HoSI [Pmmn] by rev-vdW-DF2 → lattice parameter a 4.195 Å, b 5.353 Å, lattice constant c 8.878 Å, mass density 5.395 g/cm³, mean distance to the closest neighbouring atom 2.816 Å [experimental value: a = 4.151 Å (single crystal, single-crystal X-ray diffraction, on the paper's own axes)]
Nb2C [Pnma] by rVV10 → lattice parameter a 11.044 Å, b 3.117 Å, lattice constant c 5.015 Å
orthorhombic CrRuV6 [Cmmm], at p = 5 GPa by r2SCAN → lattice parameter a 5.880 Å, b 8.342 Å, lattice constant c 4.128 Å, mass density 7.523 g/cm³, mean distance to the closest neighbouring atom 2.522 Å
hexagonal Pt2Sn3 [P63/mmc], aluminum replacing tin (10-fold site), 4.17% Al doping by r2SCAN → lattice parameter a 4.350 Å, lattice constant c 13.04 Å, avg. dopant–NN distance (10 neighbors) 2.971 Å, relative change in mean atomic volume -1.022 %
tetragonal zircon BiO4V by HSE06 → lattice parameter a 7.311 Å, lattice constant c 6.419 Å, mass density 6.270 g/cm³, mean distance to the closest neighbouring atom 1.820 Å, shortest V–neighbor distance in the first coordination shell 1.705 Å, distance from V to its farthest first-shell neighbor 1.705 Å [experimental value: a = 7.307, c = 6.466 Å, density = 6.25 g/cm³ (dreyerite, X-ray)]
TiAl2 [Cmmm] by PBEsol → lattice parameter a 3.902 Å, b 12.06 Å, lattice constant c 3.970 Å, mass density 3.622 g/cm³, mean distance to the closest neighbouring atom 2.711 Å, average distance between Al and its 12 nearest neighbours 2.802 Å [experimental value: a = 3.959, b = 12.094 Å (diffraction, on the paper's own axes); TiAl2 (I41/amd): density = 3.512 g/cm³ (X-ray density)]
PdSe2 [Pa-3] by r2SCAN → lattice parameter a 6.237 Å, mass density 7.236 g/cm³, mean distance to the closest neighbouring atom 2.468 Å, average distance between Se and its 4 nearest neighbours 2.561 Å [experimental value: PdSe2 (distorted pyrite-type orthorhombic, Pbca): density = 6.77 g/cm³]
tetragonal CeIn5Ir [P4/mmm] by PBEsol → lattice parameter a 4.650 Å, lattice constant c 7.401 Å [experimental value: a = 4.674, c = 7.501 Å (single crystal, single-crystal diffraction)]